Computed values

r2SCAN+D3(BJ) predicts that TlRbS in #156 has a computed E$_{gap}$ of 1.9 eV.
HSE06+D3(BJ) gives PbPdS$_4$ in #10 a computed E$_{gap}$ of 0.0 eV.
HSE06 gives VSe$_3$ in #11 a computed E$_{gap}$ of 0.0 eV.
r2SCAN gives PtMo$_2$ in #141 a computed E$_{gap}$ of 0.0 eV.
GW (G₀W₀@r2SCAN) predicts that clinoenstatite-type MgGeO$_3$ has a computed E$_{gap}$ of 5.8 eV. In the lab, MgGeO3 (Pbca) shows an optical gap of 5.68 eV (polycrystal, 295 K, diffuse reflectance).
LDA predicts that the (001) surface of scheelite-type MoCaO$_4$ (11.3 Å film) has a computed E$_{gap}$ of 3.3 eV. As measured, bulk MoCaO4 (tetragonal scheelite, I41/a) has a band gap of 4.5 eV (single crystal, optical absorption).
HSE06 gives Zr2AgAuIn4 in Amm2 a computed E$_{gap}$ of 0.0 eV.
r2SCAN gives lithium mercury zinc fluoride (LiHgZn$_2$F$_8$) in Cmmm, no. 65 a computed E$_{gap}$ of 0.3 eV.
PBE0 predicts that cotunnite (PbCl$_2$) in #62 has a computed E$_{gap}$ of 5.5 eV. As measured, PbCl2 (Pnma) has a band gap of 4.86 eV (orthorhombic, 5 K, from n=1 and n=2 excitons, assumed hydrogenic, exciton series).
PBEsol+DMFT predicts that Al$_4$CuPtRh$_2$ in #166 has a computed E$_{gap}$ of 0.0 eV.
HSE12s gives the (001) surface of Pd$_5$Pt$_2$ in #12 (12.2 Å film) a computed E$_{gap}$ of 0.0 eV.
HSE06 gives Ruddlesden-Popper SnBa$_2$O$_4$ a computed E$_{gap}$ of 4.4 eV.
HSE06 gives Y2Al2C3 in R-3m a computed E$_{gap}$ of 0.0 eV.
HSE06 gives PtCd$_2$K$_3$O$_6$ in #12 a computed E$_{gap}$ of 0.0 eV.
HSEsol predicts that SrMg$_3$ in #225 has a computed E$_{gap}$ of 0.0 eV.
LAK predicts that W2TiMoTe8 in P3m1 (+1.6% uniaxial strain along [1-100]) has a computed E$_{gap}$ of 0.0 eV.
HSE06 predicts that SnZrTe in #139 has a computed E$_{gap}$ of 0.0 eV.
HSE06 gives Np$_2$BaCsO$_7$ in #123 a computed E$_{gap}$ of 2.3 eV.
r2SCAN+D3(BJ) gives C5H4O3 in P21/c (at 6 GPa) a computed E$_{gap}$ of 3.4 eV.
HSE06 predicts that Li5Ni3Sn2O10 in P-1 has a computed E$_{gap}$ of 1.4 eV.
HISS predicts that Li2HgSiSe4 in Ama2 has a computed E$_{gap}$ of 2.4 eV.
PBE predicts that strontianite (SrCO3) in Pnma has a computed E$_{gap}$ of 4.5 eV.
HSE06 predicts that V$_3$TaBa$_2$O$_3$F$_{18}$ in #155 (no spin) has a computed E$_{gap}$ of 5.8 eV.
HSE06 predicts that Cs2CdFe(CN)6 in Fm-3m has a computed E$_{gap}$ of 5.7 eV.
r2SCAN gives Y$_{10}$B$_{14}$O$_3$ in #164 a computed E$_{gap}$ of 0.0 eV.
r2SCAN gives Cu$_2$EuGe$_2$ in #69 a computed E$_{gap}$ of 0.0 eV.
RS-DDH gives ScBa2TaO6 in Amm2 (on the lattice of ScPb2TaO6) a computed E$_{gap}$ of 3.5 eV. Measurements on unstrained ScBa2TaO6 (Fm-3m) find a band gap of 4.66 eV (powder, diffuse reflectance).
r2SCAN+rVV10 predicts that ScBiK$_2$Te$_4$ in #10 has a computed E$_{gap}$ of 1.8 eV.
HSE06 gives IrSrCsH$_6$ in #149 a computed E$_{gap}$ of 3.7 eV.
HSE06 predicts that La2Ni4GaP3 in P-4m2 has a computed E$_{gap}$ of 0.0 eV.
HSE06 predicts that AlSb in #205 has a computed E$_{gap}$ of 0.5 eV. As measured, AlSb (phase not stated) has a band gap of 1.6 eV (indirect, conduction minimum at X).
HSE06 predicts that Mg$_4$KAs$_3$ in #123 has a computed E$_{gap}$ of 1.6 eV.